## P in C2/m, #12
r2SCAN+SOC results
Eg (r2SCAN+SOC): 2.84 eV
experimental value: P (orthorhombic layered black phosphorus, Cmce): band gap 0.3 eV (electrical measurements)

## O17 P6 Sr2 in P2_1, #4, V_Sr, 2a site at (0.19, 0, 0.38)
r2SCAN with HSE06 band edges results
E_ZPL (electron capture, initial charge -1): 4.57 eV
lattice relaxation energy for electron capture by the -1 charge state: 1.69 eV
⟨ħω⟩ (e⁻ capture, initial q = -1): 91 meV
classical nonradiative multiphonon (NMP) barrier for electron capture in charge state -1: 1.24 eV
peak emission energy Eem for electron capture at charge -1 (if radiative): 2.89 eV
free-to-bound emission linewidth at 300 K (electron capture in charge state -1): 0.95 eV

## Ti(0001)/AlF3(10−10) (rhombohedral trifluoride structure) stack
r2SCAN+rVV10 with HSE06 band edges results
remark: the interface didn't stay intact
Schottky barrier height for electrons: 2.83 eV

## TaMo2S6, neutral Mo vacancy (site 1 of 2) in a sheet, 27-atom cell
r2SCAN meta-GGA results
thickness excluding van der Waals radii: 3.163 angstrom
avg. 1NN radial relaxation around the defect (+ outward, − inward): 0.072 angstrom
largest displacement magnitude among host-lattice atoms: 0.106 angstrom

## amorphous Si17Te67Se16
r2SCAN with HSE06's shift results
remark: a learned potential made the glass; this method failed a lab check: Tauc gap, between like materials
calculated Tauc gap: 0.739 eV

## Br2 Li1 O4 Sb3 in Amm2, #38
r2SCAN meta-GGA results
calculated energy band gap: 2.03 eV

## Al2 Au5 Cu5 in C2/m, #12
r2SCAN meta-GGA results
interband imaginary permittivity ε″ at 3 eV: 9.3
interband imaginary permittivity ε″ at 5 eV: 5.1

## C8H20NiO4P2S4 in P2_1/c, #14
r2SCAN+rVV10 shifted to the HSE06 gap results
photon energy hν at the 1 per micron onset of direct absorption: 3.66 eV
calculated absorption onset energy minus bandgap: 0.13 eV
photon energy hν at the 10 per micron onset of direct absorption: 5.50 eV
direct-transition absorption coefficient α(589 nm): 0.00 per μm
ideal solar cell efficiency η (thickness L = 0.5 μm, direct absorption): 0.5 %

## Br5 Cs2 I1 Re1 in I4mm, #107
r2SCAN+rVV10 shifted to the HSE06 gap results
refractive index for 589 nm light polarised normal to the c axis: 2.08
real part of the refractive index for E ∥ c at 589 nm: 2.18

## Si1 Te3 Y4 in P2/c, #13
r2SCAN+rVV10 results
EFG Vzz (Si): 0.39 ×10²¹ V/m²
ηQ(Si): 0.28

## α-VTeO4 in P2_1/c, #14, 600 K
r2SCAN+U+rVV10 results
median speed of the phonons responsible for heat conduction along the easiest heat-flow direction: 2.4 km/s
median phonon lifetime (heat-carrying modes, κ_max direction): 5.7 ps

## Be1 Fe1 Si1 in I4mm, #107
HLE17 results
calculated minimum direct band gap: 0.487 eV

## fresnoite (Ba2TiSi2O8), Al_Ti
HSE06 hybrid DFT results
E(0/1−) - E_VBM: 2.42 eV
E_CBM - E(0/1−): 3.43 eV

## Cd1 S1 Se1 Zn1 in P3m1, #156
r2SCAN meta-GGA results
√⟨u_c²⟩ of Cd at 298 K: 0.124 angstrom
rms thermal displacement of Cd atoms normal to the c axis at 298 K: 0.143 angstrom
√⟨u_c²⟩ of Zn at 298 K: 0.116 angstrom
rms thermal displacement of Zn atoms normal to the c axis at 298 K: 0.121 angstrom
√⟨u_c²⟩ of Se at 298 K: 0.103 angstrom
rms thermal displacement of Se atoms normal to the c axis at 298 K: 0.128 angstrom

## N1 Sb1 Sr2 Zn1 in P2_1/m, #11
r2SCAN meta-GGA results
electron-phonon contribution to the band gap temperature coefficient at 300 K (fixed lattice): -0.17 meV/K
fixed-lattice el-ph contribution to ΔEg(ZPR): -70 meV
explicit electron-phonon contribution to the Eg shift at 300 K (zero-point plus thermal): -100 meV

## Sb2PoSe2 in R3m, 121Sb Mössbauer spectrum
r2SCAN+rVV10 results
mean isomer shift δ with respect to InSb: -6.64 mm/s

## Ce1 Cs2 O12 W3 in R-3m, #166
r2SCAN meta-GGA results
mean Bader atomic volume of cesium: 38.1 Å^3
mean Bader atomic volume of cerium: 15.8 Å^3
mean Bader atomic volume of tungsten: 8.6 Å^3
mean Bader atomic volume of oxygen: 15.1 Å^3

## MoOBr3 in P21/c
r2SCAN+U+rVV10 shifted to the HSE06 gap results
calculated absorption onset energy minus bandgap: 0.44 eV
photon energy hν at the 10 per micron onset of direct absorption: 2.42 eV
direct-transition absorption coefficient α(589 nm): 5.9 per μm
ideal solar cell efficiency η (thickness L = 0.5 μm, direct absorption): 18.5 %

## CdZn3Se2Te2 in R3m
PET-OMat-S (machine-learned potential) results
K0: 44 GPa

## YIr2Ge4 in Pnma
r2SCAN meta-GGA results
enthalpy of formation: -0.60 eV per atom

## Bi2 Ca1 Mn2 in P2_1/m, #11
r2SCAN meta-GGA results
elastic tensor component C46: -11.8 GPa

## Pb2 Pt1 in I4/mcm, #140
r2SCAN meta-GGA results
N(EF) including spin-orbit coupling: 0.54 per eV per atom

## AgNbO3/BaTiO3, (001) orientation, at the in-plane lattice constant of GdScO3
a dielectric-dependent hybrid+SOC results
remark: this method failed a lab check: barrier for electrons
conduction band lineup (BaTiO3 measured from AgNbO3): 0.370 eV

## Cu1 F6 K1 Zn1 in Imma, #74
r2SCAN meta-GGA results
remark: has imaginary modes
most negative phonon frequency: -55 1/cm
highest phonon frequency ω_max: 586 1/cm
highest Γ-point LO phonon wavenumber: 580 1/cm

## Pnma Na2S5(110) on Pm-3m SrTiO3(100)
r2SCAN+rVV10 with HSE06 band edges results
valence band lineup (Na2S5 measured from SrTiO3): 1.42 eV
conduction band lineup (Na2S5 measured from SrTiO3): 0.866 eV

## Ba1 F10 S2 in C2/c, #15
r2SCAN+rVV10 results
per-atom electron population of the occupied Ba(5p) states: 6.0
centroid of the occupied Ba 5p PDOS (E_VBM = 0): -9.73 eV
per-atom electron population of the occupied S(3p) states: 1.8
centroid of the occupied S 3p PDOS (E_VBM = 0): -6.19 eV
per-atom electron population of the occupied F(2p) states: 5.4
centroid of the occupied F 2p PDOS (E_VBM = 0): -3.57 eV

## Hf4InSn in P4/mcc, Nb substituting for Hf, 1 in 16
r2SCAN meta-GGA results
mean density of states in a window of roughly ±0.4 eV centred on EF: 0.597 states/eV per atom

## Hf3 Sb3 Ti2 in P6_3/mcm, #193, neutral Sb_Ti, 32-site supercell, all Δμ = 0 relative to the elemental phases
MACE-MPA-0 (machine-learned potential) results
ΔEf: 2.75 eV

## Ga4 La2 Pt3 Ti1 in P-4m2, #115
r2SCAN meta-GGA results
g(EF): 0.62 per eV per atom

## Ge1 S2 Zn1 in R3m, #160
LDA (VWN) results
calculated energy band gap: 1.11 eV

## MgZnTeSe in R3m, temperature: 300, mass of: Mg, mass: 65.4
Boltzmann equation in r2SCAN, with Mg's mass set to 65.4 results
relative coherence contribution to the lattice thermal conductivity at 300 K (BTE, r2SCAN, one element's mass changed): 0.62 %
four-phonon contribution to the total scattering rate of heat-carrying phonons at 300 K with one element's mass modified (BTE, r2SCAN): 14.1 %
mean free path above which phonons carry half of the heat at 300 K (Boltzmann transport equation, r²SCAN, altered mass for one element): 82.3 nm
κL along a at 300 K (BTE, r2SCAN, one element's mass modified): 13.05 W m⁻¹ K⁻¹
b-axis lattice thermal conductivity at 300 K (BTE, r2SCAN) with the atomic mass of one element changed: 13.05 W m⁻¹ K⁻¹
c-axis lattice thermal conductivity at 300 K from the Boltzmann transport equation in r2SCAN with the atomic mass of one element altered: 9.63 W m⁻¹ K⁻¹

## HgC12N6H8Br2 in P-1, #2
r2SCAN+rVV10 results
per-atom electron population of the occupied Hg(5d) states: 9.9
centroid of the occupied Hg 5d PDOS (E_VBM = 0): -5.51 eV
per-atom electron population of the occupied C(2p) states: 2.7
centroid of the occupied C 2p PDOS (E_VBM = 0): -5.44 eV
per-atom electron population of the occupied N(2p) states: 3.3
centroid of the occupied N 2p PDOS (E_VBM = 0): -4.66 eV